Experimental results

Ba (bcc, Im-3m, 2 atoms per cell) by measurement -> volume of the unit cell 127.1 Å³
MnAlNi2 (Fm-3m, 16 atoms per cell, powder, X-ray diffraction) by measurement -> volume of the unit cell 196.9 Å³
ZrTe2 (P-3m1, Z = 1) by measurement -> volume of the unit cell 89.28 Å³
BaSe3 (BaS3 type, P-421m, Z = 2, X-ray powder diffraction) by measurement -> volume of the unit cell 225.2 Å³